LaZn4Zr (P6/mmm); DFT-r2SCAN; magnetic moment 0.00 μB per atom
phosphoryl nitride (P1); DFT-r2SCAN; magnetic moment 0.00 μB per atom
BiIn2MnS6 (P-1); DFT-r2SCAN; magnetic moment 0.00 μB per atom
Ag2BaS2SeTeV (P1); DFT-r2SCAN; magnetic moment 0.12 μB per atom
Nb2IrCo3 (R-3m), on the lattice of Zr2IrCo3; DFT-r2SCAN; magnetic moment 0.97 μB per atom
CaCoMg14 (Pm); DFT-r2SCAN; magnetic moment 0.10 μB per atom
Br6CdMn2 (P-31m); rVV10; magnetic moment 1.11 μB per atom
In12Mn (Im-3), at 3 GPa; vdW-DF-cx; magnetic moment 0.25 μB per atom
CoNi3 (Pmmm); DFT-r2SCAN; magnetic moment 1.00 μB per atom [measured: CoNi3 (alloy, Fm-3m): saturation moment per atom 0.9625 μB (magnetic induction)]
InMg2MoO6 (R3); DFT-PBEsol; magnetic moment 0.10 μB per atom
Cr2N5VW2 (R3m); MS1 (remark: doubtful); magnetic moment 0.36 μB per atom
CuNi5 (P-6m2), (11-20) surface, 7.4 Å slab; DFT-r2SCAN; magnetic moment 0.61 μB per atom